Calculated properties

| formula | symmetry | case | functional | remark | result | expt. |
|---|---|---|---|---|---|---|
| Cs2AgPtO4 | Amm2 | - | HSE06 | - | calculated direct gap Eg^dir 1.41 eV | - |
| tetragonal La₂TiPt₄Sn₃ intermetallic | P4̄m2, #115 | Sn-119 Moessbauer spectrometry | r²SCAN | - | average Mössbauer isomer shift (IS) referenced to CaSnO₃ or SnO₂ 1.50 mm/s | - |
| tetragonal Zr₃SnO₈ (zirconium tin oxide) | I4̄2m, #121 | hole-type charge carriers | HSE06 + spin-orbit coupling | - | thermoelectric power (TEP) at 600 K with doping of 1e+18 per cubic centimetre 830 μV/K; thermoelectric power (TEP) at 600 K with doping of 1e+19 per cubic centimetre 632 μV/K; thermoelectric power (TEP) at 600 K with doping of 1e+20 per cubic centimetre 436 μV/K; thermoelectric power (TEP) at 600 K with doping of 1e+21 per cubic centimetre 250 μV/K | - |
| trigonal KNa₂ intermetallic | P3̄m1, #164 | - | r²SCAN | - | density ρ 0.96 g/cc; formation energy with respect to competing phases 33 meV per atom; E_coh 0.97 eV per atom; density of states at the Fermi energy 0.54 per eV per atom | - |
| Mg5Zn2AlSbTe7 | Pmm2 | - | a search for surface states (r2SCAN+rVV10) | - | calculated portion of the bandgap spanned by surface states 0.09 eV; calculated energy by which filled surface states extend into the bandgap 0.02 eV; calculated band gap narrowing due to unoccupied surface states 0.07 eV | - |
| rhombohedral Ba₃As₁₄ (barium arsenide) | R3̄m, #166 | - | r²SCAN | - | ΔHf -0.4 eV per atom | - |
| trigonal SrMgAu₂Ge₂ (strontium magnesium gold germanide) | P3̄m1, #164 | - | r²SCAN | metallic, and in good metals electrons carry most of the heat | electron thermal conductivity ke at 300 K (WF law) 17 W/(m K); ratio of bulk modulus to shear modulus 2.14; longitudinal elastic wave velocity (vl) 3.72 km s⁻¹; transverse elastic wave velocity vt 1.99 km s⁻¹; average speed of sound 2.23 km s⁻¹; TD 240 K; minimum lattice thermal conductivity κ_min 0.56 W/(m K) | - |
| ErMgInS4 | Imma | - | r²SCAN | 4f levels left out | convex hull distance ΔE_hull 18 meV per atom; density ρ 4.47 g/cc | - |
| AuAsTe | Pca21 | electrons | HSE06 + spin-orbit coupling | - | max. power factor/τ (Seebeck magnitude ≥ 100 μV/K, T = 300 K) 6.2 ×10¹⁰ W/(m K² s); max. power factor/τ (Seebeck magnitude ≥ 100 μV/K, T = 600 K) 29 ×10¹⁰ W/(m K² s) | - |
| hexagonal MgNb₄S₈ (magnesium niobium sulfide) | P6₃/mmc, #194 | - | r²SCAN | - | atomic volume 19 Å^3/atom | - |
| monoclinic La₂Mg₃Pd₂Al intermetallic | Cm, #8 | - | r²SCAN | - | real permittivity ε′ at 633 nm -5.5; Im(ε) at 633 nm 23 | - |
| NaHoGeO4 | Pnma | - | r²SCAN | - | atomic volume 14 Å^3/atom | volume 13.85 Å³/atom (diffraction) |
| tetragonal ZrNb₂N (zirconium niobium nitride) | P4/nmm, #129 | (100) slab, 8.2 Å film | HSE06 | doubtful: it includes the strain energy of another functional's geometry | specific surface energy 2.4 J m-2 | - |
| gallium nitride with an amorphous Zr₀.₈Si₀.₂O₂ overlayer | - | - | dielectric-dependent PBE0 | a learned potential made the glass | calculated band gap of the dielectric 6.102 eV | - |
| trigonal Ta₂NbWS₈ (tantalum niobium tungsten sulfide) | P3m1, #156 | Ta-site Sc (site 2 of 2), 1 in 6 | r2SCAN+rVV10 | doubtful: it includes the strain energy of another functional's geometry | ΔE_sub -0.4 eV | - |
| tetragonal Gd₂CoAl₄Si₂ (gadolinium cobalt aluminum silicide) | I4/mmm, #139 | - | PBEsol | - | magnetic moment 1.6 μB per atom | - |